Formula  Space group  Case  Theory  Result  observed
MnCu2Ge  No. 63  -  DFT-r2SCAN  heat of formation -0.05 eV per atom  -
NbAu2  No. 191  pressure: 8 GPa  DFT-r2SCAN  volume 16.6 Å3/atom  NbAu2 (P6/mmm) at ambient pressure: volume = 16.69 Å³/atom (diffraction)
NbV4B6  Cmmm  -  DFT-r2SCAN  magnetization M 0.00 Bohr magnetons per atom  -
magnesium indium sulfide  No. 227  point defect In_S, growth conditions most conducive to defect formation  r2SCAN with HSE06 band edges  charge-state +3 formation energy (EF at the VB maximum) -3.16 eV; charge-state +2 formation energy (EF at the VB maximum) -0.77 eV; charge-state +1 formation energy (EF at the VB maximum) 1.17 eV; charge-state -1 formation energy (EF at the VB maximum) 5.85 eV; charge-state -2 formation energy (EF at the VB maximum) 8.56 eV; charge-state -3 formation energy (EF at the VB maximum) 11.49 eV  -
Li2TlCoO4  I-42m  -  DFT-HSE06  highest Co on-site moment magnitude within atom-centered spheres 2.92 μ_B; highest O on-site moment magnitude within atom-centered spheres 0.18 μ_B  -
BaZn2F6  No. 162  -  DFT-r2SCAN  effective mass of electrons 0.54 m₀  -
Au4GaAl3  No. 123  -  MS1  volume 16.1 Å3/atom  -
CuZn(110)–ML MoS2 interface  -  -  r2SCAN+rVV10  unrelaxed W_sep 0.660 J m⁻²; height of the monolayer above the substrate surface 2.48 Å; contact work function 4.77 eV; vacuum level shift on adding the 2D layer -0.0571 eV  -
Nb3Rh4Zn  No. 51  -  DFT-r2SCAN  L* value 82; CIELAB red-green coordinate a* 0.00; yellowness (b*) 3; CIE 1976 a,b chroma 3  -
tripotassium phosphate  No. 62  -  DFT-r2SCAN  hole effective mass along b 6.5 m₀; hole effective mass along the a axis 22 m₀; c-axis hole effective mass 28 m₀  -
CaIn2P2  No. 166  -  r2SCAN+rVV10  mean atoms-in-molecules (AIM) charge on Ca 1.45 e; mean atoms-in-molecules (AIM) charge on In 0.66 e; mean atoms-in-molecules (AIM) charge on P -1.39 e  -
Nb3Ge2  P4/mbm  -  r2SCAN+rVV10  volume 16.6 Å3/atom  -